Calculations on In$_2$(N$_2$H$_6$)F$_8$·2H$_2$O [P$\bar{1}$, triclinic] with r²SCAN+rVV10 yield a stiffness matrix element C$_{24}$ of -5.9 GPa, a stiffness matrix element C$_{25}$ of -6.4 GPa, a stiffness matrix element C$_{26}$ of -16.7 GPa, a stiffness matrix element C$_{34}$ of 6.1 GPa, a stiffness matrix element C$_{35}$ of -5.1 GPa and a stiffness matrix element C$_{36}$ of -9.8 GPa.

Calculations on Pd$_2$Li$_2$H$_3$ [P4/mmm, tetragonal] with PBEsol yield a mass density of 6.31 g/cm³, a formation energy with respect to competing phases of 29 meV atom⁻¹ and a density of states at the Fermi level of 0.15 per eV per atom.

With HSE06, we obtain for a vacancy on the Ba sublattice in BaMgC$_2$O$_6$ [R$\bar{3}$, rhombohedral] (remark: further charges may be stable) a trap level E$_t$ − E$_v$ (-/2-) of 0.83 eV and a trap depth E$_c$ − E$_t$ (-/2-) of 5.43 eV.

With r²SCAN shifted to the HSE06 gap, we obtain for Na3Sb3O6(AsO4)2 [P21/c] an energy at which direct absorption first reaches 1 per micrometre of 4.26 eV, a calculated absorption onset energy minus bandgap of 0.64 eV, an energy at which direct absorption first reaches 10 per micrometre of 5.15 eV, an α$_{direct}$ at λ = 589 nm of 0.00 per μm and an ideal PCE at 0.5 μm absorber thickness (direct transitions only) of 0.0 %.

With r²SCAN+rVV10, we obtain for BiCu3O2(SeO3)2I [Pmmn] a stiffness matrix element C$_{44}$ of 26.5 GPa, a stiffness matrix element C$_{55}$ of 15.1 GPa and a stiffness matrix element C$_{66}$ of 31.4 GPa.

With an optimally tuned hybrid with spin-orbit coupling, we obtain for In$_2$La$_2$BaSe$_7$ [Pbam, orthorhombic] (geometry from r2SCAN plus rVV10 nonlocal correlation) a calculated band gap of 1.76 eV.

With HISS, we obtain for Mg2Zn4S5Se [P3m1] a calculated min. direct gap of 3.328 eV.

In the lab, CuF2 (P21/c) shows a volume of 11.57 Å³/atom (diffraction). Calculations on CuF2 [P42/mnm] with MACE-MPA-0 (machine-learned potential) yield an atomic volume of 11.7 Å3/atom.

With r²SCAN+rVV10, we obtain for GaRhLa [C2/m, monoclinic] a formation energy per atom of -0.81 eV atom⁻¹.

With r²SCAN, we obtain for In$_2$AsSb [Pmc2$_1$, orthorhombic] a formation energy per atom of -0.29 eV atom⁻¹.

Calculations on C4H2Ag2O4 [P21/c] with r²SCAN+rVV10 yield a K/μ of 2.65, a v$_l$ of 3.65 km s⁻¹, a speed of sound (transverse waves) of 1.83 km s⁻¹, an average sound velocity of 2.05 km s⁻¹, a characteristic Debye temperature Θ of 277 K and a minimal lattice thermal conductivity (k$_{min}$) of 0.84 W m⁻¹ K⁻¹.

Calculations on the (102) surface of MgZn3S4 [I-42m] (ending in MgZn3S4 over MgZn3S4, from the bulk band edges) with r²SCAN yield a surface ionization potential (IP) of 6.45 eV.

Experimentally, Mg2SiO4 (olivine) has a refractive index of 1.651 (at 589 nm, mean index). With r²SCAN, we obtain for Mg$_2$SiO$_4$ [Cmc2$_1$, orthorhombic] a lowest ω$_{opt}$(Γ) (< 0 if imaginary) of 104.5 cm^-1, a mean clamped-ion dielectric constant of 3.085 and a directionally averaged long-wavelength refractive index of 1.756.

With r²SCAN, we obtain for GaPSe$_4$ [I$\bar{4}$, tetragonal] a bulk modulus of 22 GPa.

With r²SCAN, we obtain for AuSrBa$_4$ [P2$_1$/m, monoclinic] a formation energy relative to the convex hull of 42 meV atom⁻¹, a cohesive energy E$_c$ of 2.49 eV atom⁻¹, a mass density of 4.26 g/cm³ and a DFT+SOC formation energy of -0.259 eV atom⁻¹.

Calculations on positive charge carriers (holes) in VLi$_7$N$_4$ [P4$_2$/nmc, tetragonal] with HSE06 + SOC yield a thermopower S with 1e+18 carriers/cm³ at 600 K of 614 μV K⁻¹, a thermopower S with 1e+19 carriers/cm³ at 600 K of 417 μV K⁻¹, a thermopower S with 1e+20 carriers/cm³ at 600 K of 226 μV K⁻¹ and a thermopower S with 1e+21 carriers/cm³ at 600 K of 83 μV K⁻¹.

With r²SCAN+rVV10, we obtain for Ba3Sn2As4 [P21/c] an average Bader volume of Ba of 29.2 Å³, an average Bader volume of Sn of 26.0 Å³ and an average Bader volume of As of 38.9 Å³.

With r²SCAN + SOC, we obtain for electrons in the conduction band of InSbSe$_3$ [Cmc2$_1$, orthorhombic] (remark: The undoped crystal's own electrons and holes change the coefficient by 10 μV/K or more up to 10¹⁸ per cm³ at 600 K and up to 10¹⁹ at 900 K, and the second set's often at heavier doping and lower temperature too. Those values hang on the gap, and on giving electrons and holes the same relaxation time. r2SCAN usually makes a gap too narrow. HSE06 gives these bands a gap of 0.58 eV) a thermopower S with 1e+18 carriers/cm³ at 600 K of -300 μV K⁻¹, a thermopower S with 1e+19 carriers/cm³ at 600 K of -276 μV K⁻¹, a thermopower S with 1e+20 carriers/cm³ at 600 K of -130 μV K⁻¹ and a thermopower S with 1e+21 carriers/cm³ at 600 K of -78 μV K⁻¹.

Calculations on AlTeBr [C2/m, monoclinic] with r²SCAN+rVV10 yield an occupied Br 4p band centre relative to the VBM of -2.04 eV.

Calculations on Zn$_3$Pd$_2$Sr [Cmcm, orthorhombic] with r²SCAN yield an interband ε$_2$ at 3 eV of 7.4 and an interband ε$_2$ at 5 eV of 4.4.

Calculations on SnPt$_4$Ge$_3$Te$_4$ [R3, rhombohedral] with r²SCAN+rVV10 yield an atomic volume of 21.2 Å3/atom.

Calculations on Se incorporated on the Sb sublattice in PtYSb [F$\bar{4}$3m, cubic] (growth conditions most conducive to defect formation) with r²SCAN with HSE06 band edges (remark: further charges may be stable) yield a formation energy (charge +1, Fermi level at VBM) of 1.25 eV and a formation energy (charge 0, Fermi level at VBM) of 2.04 eV.

With r²SCAN, we obtain for PtFe$_3$N [Pm$\bar{3}$m, cubic] a 1D u$_{rms}$(Fe) at 298 K of 0.094 angstrom, a 1D u$_{rms}$(Pt) at 298 K of 0.085 angstrom and a 1D u$_{rms}$(N) at 298 K of 0.090 angstrom.

With HSE06+D3, we obtain for rhombohedral In$_2$ZnS$_4$ [R3m, rhombohedral] (ε$_{biax}$ = +1.5% in the (0001) plane) a lowest ω$_{opt}$(Γ) (< 0 if imaginary) of 38.22 cm^-1.